First-principles data

formula & space group & system & theory & mean atomic volume [Å^3/atom] & experiment \\
\hline
FeSi2 & Fm-3m & - & r2SCAN meta-GGA & 12.9 & FeSi2 (P4/mmm): volume = 12.47 Å³/atom (diffraction) \\
Hg₂Cd₂STe₃ & P3m1 & -0.5% biaxial strain in the (0001) plane & HSE06 hybrid DFT & 32.7 & - \\
Cu₂EuNaF₈ & I422 & - & r2SCAN meta-GGA & 12.6 & - \\
MgRu2O6 & P321 & - & r2SCAN meta-GGA & 10.1 & - \\
Sc₄Se₂S & Cmmm & - & r2SCAN meta-GGA & 21.2 & - \\
ZnIr₄Ta₃ & P4/mmm & - & r2SCAN meta-GGA & 15.3 & - \\
NdMgPO & R-3m & +0.8% biaxial strain in the (11-20) plane & PET-OMat-S (machine-learned potential) & 19.4 & - \\
PtTi₃N & Pmmm & - & DFT (PBEsol) & 13.3 & - \\
Tl₃Eu & Pm3̄m & - & r2SCAN meta-GGA & 28.4 & volume = 26.26 Å³/atom (diffraction) \\
2H-AlAgO₂ & - & - & PBEsol+SOC & 10.9 & volume = 11.09 Å³/atom (diffraction) \\
Cu4MoO5 & I-4 & - & r²SCAN+rVV10 & 13.0 & - \\
AlNb₃Hf₂N₆ & Amm2 & - & HSE06 hybrid DFT & 10.6 & - \\